{"compound": "Ga1 Pd2 Sb1 Zr2", "space_group": "I-42d", "method": "r²SCAN", "mean on site force constant (Zr) [N/m]": 169, "mean on site force constant (Pd) [N/m]": 155, "mean on site force constant (Ga) [N/m]": 103, "mean on site force constant (Sb) [N/m]": 162}
{"compound": "Cr2 O7 Y2", "space_group": "C2/m", "method": "r2SCAN+U", "field gradient Vzz (Y) [×10²¹ V/m²]": 6.50, "field gradient's asymmetry (Y)": 0.77, "field gradient Vzz (Cr) [×10²¹ V/m²]": -0.76, "field gradient's asymmetry (Cr)": 0.97, "quadrupole coupling size (Cr) [MHz]": 2.77, "highest NQR line (Cr) [MHz]": 1.59}
{"compound": "C2 Cr3 Hf4 N5", "space_group": "R3m", "method": "PBEsol+DMFT", "largest lasting moment of a d shell in the paramagnet [μB]": 2.617, "largest instantaneous moment of a d shell [μB]": 2.994}
{"compound": "Co1 Zn5 Zr1", "space_group": "P4/mmm", "method": "PBEsol+DMFT", "largest lasting moment of a d shell in the paramagnet [μB]": 0.348, "largest instantaneous moment of a d shell [μB]": 1.348, "mass enhancement of the quasiparticles": 1.285}
{"compound": "Co3 F6 O6 Sb4", "space_group": "R3", "method": "r2SCAN+U", "volume [Å³/atom]": 14.4, "experimental value": "Co3 F6 O6 Sb4 (I-43m): volume = 14.38 Å³/atom (293 K, diffraction)"}
{"compound": "ZrSe", "space_group": "P4/nmm", "system": "on the lattice of ZrS", "method": "GGA-PBEsol", "mean distance to the nearest neighbour [Å]": 2.645, "mean distance from the Se site to its 6 nearest neighbours [Å]": 2.666}
{"compound": "Co1 Fe1 Sn4(110) surface", "space_group": "I422", "system": "terminated by half a layer of Sn over Sn and FeCo", "method": "r²SCAN", "moment within spheres of topmost atoms (Fe) [μB]": 2.77, "moment within spheres of topmost atoms (Co) [μB]": 1.32}
{"compound": "C2 K1 O6 Tb1", "space_group": "C2/c", "method": "r²SCAN", "remark": "4f levels left out", "energy above hull [meV/atom]": 0.0, "density [g/cm³]": 4.03}
{"compound": "Ba2 Sr5", "space_group": "C2/m", "method": "r²SCAN", "cohesive energy [eV/atom]": 1.85, "density [g/cm³]": 2.90}
{"compound": "Na2AuBi", "space_group": "Cmcm", "method": "r2SCAN + spin-orbit coupling", "remark": "The undoped crystal's own electrons and holes change the coefficient by 10 μV/K or more up to 10¹⁸ per cm³ at 300 K, up to 10¹⁹ at 600 K and up to 10²⁰ at 900 K, and the second set's often at heavier doping and lower temperature too. Those values hang on the gap, and on giving electrons and holes the same relaxation time. r2SCAN usually makes a gap too narrow. HSE06 gives these bands a gap of 0.39 eV", "undoped Seebeck coefficient with scattering by density of states (300 K) [μV/K]": -76, "undoped Seebeck coefficient with scattering by density of states (600 K) [μV/K]": -94, "undoped Seebeck coefficient with scattering by density of states (900 K) [μV/K]": -86}
{"compound": "fluorite-type AuIn2", "system": "+1.8% shear strain between [001] and [110]", "method": "OFR2", "theoretical band gap [eV]": 0.00, "experimental value": "unstrained AuIn2 (Fm-3m): band gap = 0 eV (a metal, no gap)"}
{"compound": "Al3 Cr1 S6", "space_group": "R3", "method": "r2SCAN and HSE06", "largest longitudinal e [C/m²]": 0.12, "largest longitudinal d [pC/N]": 1.2, "largest shear d [pC/N]": 2.8, "size of hydrostatic d [pC/N]": 0.3, "largest longitudinal g [mV m/N]": 10.5, "largest thickness coupling k2 [%]": 0.1}
{"compound": "KCuTe", "space_group": "P-6m2", "method": "CAM-B3LYP", "theoretical band gap [eV]": 4.18}
{"compound": "LiIrSn4", "space_group": "I4/mcm", "method": "HSE06 + spin-orbit coupling", "undoped conductivity over relaxation time (a, 300 K) [×10¹⁸ per Ω m s]": 65, "undoped conductivity over relaxation time (a, 600 K) [×10¹⁸ per Ω m s]": 68, "undoped conductivity over relaxation time (a, 900 K) [×10¹⁸ per Ω m s]": 72, "undoped conductivity over relaxation time (c, 300 K) [×10¹⁸ per Ω m s]": 240, "undoped conductivity over relaxation time (c, 600 K) [×10¹⁸ per Ω m s]": 280, "undoped conductivity over relaxation time (c, 900 K) [×10¹⁸ per Ω m s]": 320}
{"compound": "LiHC2O2", "space_group": "P21/c", "method": "HSE", "theoretical least direct gap [eV]": 4.81}
{"compound": "wurtzite CdTe", "space_group": "P63mc", "system": "Hg substituting for Cd, 1 in 18", "method": "r²SCAN", "substitution energy [eV]": 0.78}
{"compound": "Ta2AlC MAX phase", "space_group": "P63/mmc", "method": "r²SCAN", "theoretical band gap with spin-orbit coupling [eV]": 0.00, "experimental value": "band gap = 0 eV (211 MAX phase, a metal, no gap)"}
{"compound": "Be1 Cu2 S4 Sn1", "space_group": "I-42m", "method": "r²SCAN", "elastic constant (C11) [GPa]": 114, "elastic constant (C12) [GPa]": 69.8, "elastic constant (C13) [GPa]": 65.1, "elastic constant (C33) [GPa]": 114, "elastic constant (C44) [GPa]": 49.5, "elastic constant (C66) [GPa]": 53.1}
{"compound": "As1 Cu1 Mg1", "space_group": "P4/nmm", "system": "Cu_i defect, in the growth that favours it most", "method": "r2SCAN with HSE06 band edges", "formation energy with Fermi level at valence band top (charge +1) [eV]": 1.46, "formation energy with Fermi level at valence band top (charge 0) [eV]": 1.68}
{"compound": "Ca3 Ga11", "space_group": "Immm", "method": "r²SCAN", "plasma frequency [eV]": 5.15, "rms Fermi velocity [×10⁵ m/s]": 7.92, "resistivity times mean free path [×10⁻¹⁶ Ω m²]": 16.0, "lowest plasma frequency [eV]": 4.32, "highest plasma frequency [eV]": 5.69, "resistivity times mean free path along best axis [×10⁻¹⁶ Ω m²]": 14.2}
{"compound": "Mo1 Nb6 Rh1", "space_group": "Pm-3", "method": "r²SCAN", "formation energy [eV/atom]": -0.14}
{"compound": "Al1 Ga2 In3 P4 Sb2", "space_group": "Cm", "method": "SOGGA", "formation energy [eV/atom]": -0.11}
{"compound": "Mg3 N4 W1", "space_group": "Pmn21", "system": "hole carriers", "method": "HSE06 + spin-orbit coupling", "Seebeck coefficient at 900 K (doping 1e+18 per cm³) [μV/K]": 844, "Seebeck coefficient at 900 K (doping 1e+19 per cm³) [μV/K]": 646, "Seebeck coefficient at 900 K (doping 1e+20 per cm³) [μV/K]": 448, "Seebeck coefficient at 900 K (doping 1e+21 per cm³) [μV/K]": 254}
{"compound": "Ba1 Li1 N3 Np1", "space_group": "Cmcm", "method": "r²SCAN", "electrons per atom (filled shells, N 2p)": 4.0, "band centre from the valence band top (filled shells, N 2p) [eV]": -1.98}